Calculated properties

Within r²SCAN, Zr3Te (space group I-4) is found to have a volume of 23.0 Å³ per atom.

In3GaSb4 (space group P-43m) was studied in PET-OMAD-S (machine-learned potential), where its volume equals 33.0 Å³ per atom.

RbNb2O4 (space group Pmm2) was studied in r²SCAN, where its volume equals 15.3 Å³ per atom.

Within PET-MAD-S 1.6 (machine-learned potential), α-quartz SiO2 (space group P3121) is found to have a volume of 12.6 Å³ per atom. Measurements on it find a volume of 12.62 Å³/atom (diffraction).

Ce2Pt (space group Pnma) was studied in r²SCAN, where its volume equals 27.0 Å³ per atom.

YNi2In (space group Fm-3m) was studied in r²SCAN, where its volume equals 16.8 Å³ per atom.

Within GGA-PBEsol, ScGaN2 (space group P3m1) is found to have a volume of 12.8 Å³ per atom.

Within r²SCAN, CaVO3(OH) (space group Cm) is found to have a volume of 11.3 Å³ per atom.

Within r²SCAN, rhombohedral CuScO2 is found to have a volume of 12.7 Å³ per atom. In the lab, it shows a volume of 12.75 Å³/atom (diffraction).

Within GGA-PBE, fcc LaH3 is found to have a volume of 10.8 Å³ per atom.

Within r2SCAN+rVV10, ZnSn2Cl6 (space group R3) is found to have a volume of 26.2 Å³ per atom.

Within GFN1-xTB (tight binding), zincblende AlAs (-2% uniaxial deformation along [111]) is found to have a volume of 21.5 Å³ per atom. Experiment gives unstrained AlAs (F-43m) a volume of 22.67 Å³/atom (diffraction).

Within GGA-PBE, B1 PbTe is found to have a volume of 35.6 Å³ per atom. As measured, it has a volume of 33.90 Å³/atom (diffraction).

Nb6C3P2Cl2 (space group P-3m1) was studied in r2SCAN+rVV10, where its volume equals 14.8 Å³ per atom.

FeCrO4(OH) (space group P-1) was studied in r²SCAN, where its volume equals 11.5 Å³ per atom.

Ra3Au2 (space group R-3) was studied in r²SCAN, where its volume equals 41.7 Å³ per atom.

Within GGA-PBEsol, chalcopyrite CuTlSe2 is found to have a volume of 25.2 Å³ per atom. Experimentally, CuTlSe2 (I-42d) has a volume of 24.81 Å³/atom (diffraction).

Within r2SCAN+rVV10, Ag2InS2I (space group I-4m2) is found to have a volume of 27.1 Å³ per atom.

Within r2SCAN+rVV10, CuTiS2 (space group R3m) is found to have a volume of 16.2 Å³ per atom.

Tl2HgBe2F8 (space group R-3m) was studied in r2SCAN+rVV10, where its volume equals 13.8 Å³ per atom.

Within GGA-PBEsol, VMoN2 (space group Imm2) is found to have a volume of 9.1 Å³ per atom.

Mg2P2Se6 (space group P-31m) was studied in r2SCAN+rVV10, where its volume equals 24.1 Å³ per atom. As measured, Mg2P2Se6 (R-3) has a volume of 23.91 Å³/atom (diffraction).

Within CHGNet 0.3.0+D3(BJ) (machine-learned potential), zincblende BeTe (-0.5% uniaxial deformation along [111]) is found to have a volume of 21.7 Å³ per atom.

CuSe2 (space group Pnnm) was studied in r2SCAN+rVV10, where its volume equals 19.2 Å³ per atom. In experiments on it, the volume is 19.43 Å³/atom (diffraction).

cubic BN was studied in r²SCAN, where its volume equals 5.9 Å³ per atom. Measurements on it find a volume of 5.91 Å³/atom (diffraction).

brucite MgH2O2 was studied in LDA, where its volume equals 7.3 Å³ per atom. When it is measured, the volume is 8.15 Å³/atom (diffraction).

Within HSEsol, AgI (space group Cm) is found to have a volume of 33.4 Å³ per atom. When AgI (P6mm) is measured, the volume is 34.45 Å³/atom (diffraction).

Within GGA-PBE, HfNbRu2 (space group Fm-3m) is found to have a volume of 16.5 Å³ per atom.

Hf2N2S (space group P-3m1) was studied in HSE, where its volume equals 14.2 Å³ per atom.

Within r²SCAN, VMo10Rh (space group Immm) (ISPIN = 1) is found to have a volume of 15.3 Å³ per atom.

LaCu2P2 (space group I4/mmm) (ISPIN = 1) was studied in r2SCAN+rVV10, where its volume equals 16.9 Å³ per atom.

CdPb3 (space group Pm-3m) was studied in MACE-MPA-0 (machine-learned potential), where its volume equals 29.7 Å³ per atom.